Computed values

- KO2Yb (No. 122): the Hubbard-I limit (on PBEsol, with multiplets scaled to measurement) lanthanide valence in the Hubbard-I approximation 3, energy to transfer an electron from the filled bands into the 4f shell 4.4 eV